compound; symmetry; system; method; remark; result; expt.
SnSSe; Cm; sheet, 2 layers; PBE+D3(BJ); -; cleavage energy E_cl 0.37 J/m^2; -
Au-Ag-In compound AuAg2In3; Amm2, #38; -; PBE+D3(BJ); -; density of states within about 0.2 eV of the Fermi energy 0.297 states/eV per atom; -
Lu2(CN2)3 (lutetium carbodiimide); R32, #155; -; HSE06; -; theoretical smallest direct gap 5.00 eV; -
(SBrF2)(AsF6); P21, #4; -; r²SCAN+D4; -; atomic volume 15.6 Å³/atom; -
NaAl2Ge (sodium aluminum germanide); Cmcm, #63; -; r2SCAN; -; atomic volume 19.7 Å³/atom; -
W2MoO6; P42/mnm; -; r²SCAN+U; -; "maximum on-site magnetic moment 1.71 μB; saturation magnetization 0.66 T; energy advantage of parallel spin alignment over the best alternative arrangement 18 meV per magnetic atom"; -
SrTc2P2 (strontium technetium phosphide); I4/mmm, #139; -; PBEsol with the coupling to phonons; -; Sommerfeld coefficient 18.20 mJ/(mol K²); -
hexagonal close-packed yttrium; -; +1.5% biaxial strain in the (0001) plane; PET-OMat-S (machine-learned potential); without LO-TO splitting; highest optical phonon frequency at Γ 150 cm⁻¹; -
MgHgS2 (magnesium mercury sulfide); P-4m2, #115; +2% biaxial strain in the (001) plane; PET-OMat-S (machine-learned potential); -; atomic volume 25.1 Å³/atom; -
diamond (carbon); -; -; PBE; -; "Poisson's ratio (Hill) 0.074; Vickers hardness predicted by an empirical model 77.94 GPa; v_L (polycrystal) 17.92 km s⁻¹; isotropic aggregate V_S 12.15 km s⁻¹; Debye temperature from elastic constants 2208 K"; Poisson's ratio = 0.07 (diamond, 298 K), Vickers hardness = 10000 kgf/mm² (diamond), longitudinal speed of sound = 18200 m/s (diamond, natural diamond), transverse speed of sound = 12300 m/s (diamond), Debye temperature = 1860 K (diamond)
AlB4O6N; P63mc, #186; -; r2SCAN; -; "D_calc 3.31 g/cm3; energy above the convex hull of competing phases -48 meV/atom; crystal binding energy relative to isolated atoms 6.76 eV per atom"; -
Ag2CO3 (disilver carbonate); P1, #1; pH: 7; a Pourbaix diagram (r²SCAN+D4, with tabulated energies of ions and oxides); -; "Pourbaix decomposition energy at pH 7 and 1.23 V 0.12 eV per atom; atomic fraction lost to dissolution or gas evolution at pH 7 and 1.23 V (excluding O and H) 100 %; V(O-containing solid products)/V(parent) at pH 7, E = 1.23 V 0.0"; -
Na5Te3 (sodium telluride); I4/m, #87; -; r2SCAN; -; "D_calc 3.65 g/cm3; energy above the convex hull of competing phases 37 meV/atom; crystal binding energy relative to isolated atoms 2.55 eV per atom; D(E_F) 0.17 per eV per atom"; -
Bi3SCl7; P3m1; -; r²SCAN+rVV10; -; theoretical E_gap 2.83 eV; -
FeF3; Pm-3m; -; r²SCAN+U fit to orders, Monte Carlo; -; Néel temperature T_N from a fit to the energies of magnetic orderings 465 K; FeF3 (R-3c): Néel temperature = 362 K (Mossbauer spectroscopy)
RbAgCuF6 (rubidium silver copper fluoride); C2/c, #15; -; r²SCAN+rVV10; -; "maximum on-site magnetic moment 1.14 μB; saturation magnetization 0.00 T"; -
Sr2FeRhO6 (strontium iron rhodium oxide); I4/mmm, #139; -; r²SCAN+U; -; magnetization M 0.00 μB/atom; -
silicon alloyed with 10% germanium and grown at 425 °C with 10^15.2 gallium atoms per cubic centimeter; -; -; VASP (PBEsol with hybrid band edges); -; "log₁₀ of the hole density in cm⁻³ 15.20; acceptor ionisation energy 0.0396 eV; log10 of the solubility limit in cm⁻³ 17.93; supersaturation of the dopant -0.533 eV"; -
Li5Cr2H13 (lithium chromium hydride); P1, #1; -; r2SCAN; -; theoretical E_gap 1.12 eV; -
Cr3Si-type Mo3Sn; -; -; r²SCAN with the coupling to phonons; -; r2SCAN Sommerfeld coefficient 7.81 mJ/(mol K²); -
Ca-Zr-Pt compound CaZrPt; F-43m, #216; -; r2SCAN; -; "photon-energy span of the optically clear window above the lowest-lying plasmon mode 0.00 eV; photon-energy span of the hyperbolic band 0.00 eV; C* (CIE L*C*h) 24; perceptual lightness L* 79; colour coordinate a* -3; b* 24"; -
Pt2GaBr7 (platinum gallium bromide); C2/m, #12; -; r²SCAN+rVV10; -; atomic volume 30.6 Å³/atom; -
Ni-Cu-Al compound NiCuAl; I4mm, #107; -; BLYP; -; "density of states within about 0.2 eV of the Fermi energy 0.452 states/eV per atom; average electron speed at the Fermi level 6.838 10⁵ m/s"; -
CuAl2PN4; I-42m, #121; -; r²SCANh; -; "theoretical smallest direct gap 3.84 eV; D_calc 4.29 g/cm3"; -